DFT results

At the r2SCAN level, ZrTa2Nb6 in C2/m (remark: metallic, and in good metals electrons carry most of the heat) shows a B/G of 4.63, a longitudinal acoustic velocity of 4.61 km/s, a transverse sound velocity of 1.89 km/s, a v$_{m}$ of 2.14 km/s, a Debye characteristic temperature of 240 K and a minimum lattice thermal conductivity κ$_{min}$ of 0.67 W/m·K.
At the r2SCAN level, WNi$_{2}$Ir in No. 119 shows an unscreened Drude plasma energy of 4.61 eV, a lowest unscreened intraband plasma energy over electric-field directions of 4.48 eV, a position of the lowest plasmon resonance of 16.49 eV, a solar absorptance of an opaque sample of 40 %, a visible transmittance T$_{vis}$ at a film thickness of 10 nm of 13 % and a hyperbolic spectral bandwidth Δ(ħω) of 0.00 eV.
At the r2SCAN+rVV10 level, a CoAl(110) coating on AlF$_{3}$(11$\bar{2}$0) shows a vertical distance across the interface of 2.05 Å.
At the r2SCAN+rVV10 level, Cs2KInCl5 in Cmc21 shows an EFG V$_{zz}$ (K) of -1.66 ×10²¹ V/m², a (V$_{xx}$ − V$_{yy}$)/V$_{zz}$ at the K site of 0.85, a K quadrupolar coupling magnitude of 2.42 MHz, a highest pure quadrupole resonance frequency of potassium of 1.35 MHz, an EFG V$_{zz}$ (In) of 3.74 ×10²¹ V/m² and a (V$_{xx}$ − V$_{yy}$)/V$_{zz}$ at the In site of 0.57.
According to PBEsol, the α-LiAlO$_{2}$(10$\bar{1}$4) surface has a γ$_{surf}$ of 1.06 J m⁻².
At the r2SCAN level, BaLaZnRuO$_{6}$ in No. 1 shows a m$_{e}$* (DOS) of 4.3 m₀, a N$_{C}$ (300 K) of 2.3e+20 cm⁻³, a separation between the lowest conduction band and the next one of the same spin of 0.09 eV, an effective mass (holes) of 6.2 m₀, a m*$_{DOS}$,h of 6.8 m₀ and a N$_{v}$ at 300 K of 4.5e+20 cm⁻³.
According to r2SCAN with HSE06's shift, 86.4SnO$_{2}$·13.6Ga$_{2}$O$_{3}$ glass (remark: a learned potential made the glass) has a n at 633 nm of 2.040.
At the r2SCAN level, PdCu4Ge in C2/m shows a Ge quadrupolar coupling magnitude of 14.6 MHz and a highest pure quadrupole resonance frequency of germanium of 2.24 MHz.
According to r2SCAN+rVV10, TaSb$_{2}$(001) (C2/m) on a HfO$_{2}$(11$\bar{1}$) (P2$_{1}$/c) substrate has a shortest nearest-neighbour distance across the interface of 2.09 Å and an interfacial dipole of -0.06 eV.
According to PET-OMat-S (machine-learned potential), Hg3CdSe2Te2 in Pmm2 has a softest optical mode frequency at q = 0 (negative if unstable) of 20.44 cm⁻¹, an average lattice thermal conductivity at 300 K of 0.679 W/m·K and a κ$_{l}$,avg (300 K, no isotope scattering) of 0.680 W/m·K.
At the r2SCAN level, antiperovskite Mn3NiN in Pm-3m shows a L* value of 76, an a* (CIELAB colour) of 0.00, a CIELAB b* of 1 and a CIELAB chroma C* of 1.
According to r2SCAN+rVV10 with HSE06 band edges, a TiC(100) (Fm$\bar{3}$m)/GdGaO$_{3}$(001) (Pnma) Schottky contact (remark: this method failed a lab check: a barrier's change between two metals on one substrate; 4f levels left out) has an electron Schottky barrier of 2.58 eV and a hole Schottky barrier of 3.25 eV.
According to HSE06, 2H-WTe2 in P63/mmc has a calculated bandgap of 1.26 eV. In experiments on WTe2 (Pmn21), the band gap is 0.07 eV (nanostructure, 1 layer, micro-focus laser ARPES at 30-40 K).
At the HSE06 level, chalcopyrite AgAlS2 in I-42d shows a clamped-ion dielectric permittivity ε(∞) of 5.02, a refractive index (RI) of 2.24, a n$_{max}$ − n$_{min}$ of 0.067, a below-gap reflectance of 0.147 and an electronic polarizability of 11.6 Å³ per formula unit. In the lab, AgAlS2 (I-42d) shows a refractive index of 2.3 (chalcopyrite).
According to r2SCAN+rVV10, Fd-3m TiW(111) [bcc (111)] on Fm-3m Cu(111) has a work of separation per unit area of 3.24 J m⁻², a shortest nearest-neighbour distance across the interface of 2.33 Å and a contact potential difference of -1.66 eV.
According to r2SCAN, RhPdSb$_{4}$ in No. 14 has an E$_{f}$ of -0.38 eV atom⁻¹.
At the r2SCAN level, TlCuZrS$_{3}$ in No. 63 shows an electron m* (∥ a) of 0.33 m₀, an electron mass parallel to the c-axis of 2.6 m₀ and a conduction-band effective mass along b of 5.0 m₀.
According to HSE06 with spin–orbit coupling, electrons in Sr$_{2}$Zr$_{3}$O$_{8}$ in No. 12 has a Seebeck coefficient (1e+18 cm⁻³ doping, 600 K) of -638 uV/K, a Seebeck coefficient (1e+19 cm⁻³ doping, 600 K) of -441 uV/K, a Seebeck coefficient (1e+20 cm⁻³ doping, 600 K) of -249 uV/K and a Seebeck coefficient (1e+21 cm⁻³ doping, 600 K) of -101 uV/K.
At the r2SCAN level, V2Ga5 in P4/mbm shows a shear modulus of 84.4 GPa, an elastic modulus (E) of 201 GPa, a Poisson ratio (ν) of 0.19, a density ρ of 6.92 g/cm^3, a modulus of hydrostatic compression of 107 GPa and a Ranganathan–Ostoja-Starzewski anisotropy index of 0.07.
At the r2SCAN level, Y3Cu4Si4 in Immm shows an energy below which phonons contribute half of the electrical resistivity at 77 K of 14 meV.
At the r2SCAN level, MgPdSn$_{2}$ in No. 11 shows an imaginary dielectric function ε$_{2}$ (interband only) at 3 eV of 13 and an imaginary dielectric function ε$_{2}$ (interband only) at 5 eV of 6.4.
At the r2SCAN level, RbLuSe$_{2}$ in No. 166 shows an ion-clamped dielectric constant (r²SCAN) of 5.05.
At the r2SCAN level, TiV$_{2}$Mn$_{3}$ in No. 123 shows a volume magnetization μ$_{0M}$ of 0.18 T and a spin polarization at E$_{F}$ of -24 %.
At the OFR2 level, Fe$_{4}$Ni in No. 87 shows an E$_{f}$ of 0.01 eV atom⁻¹.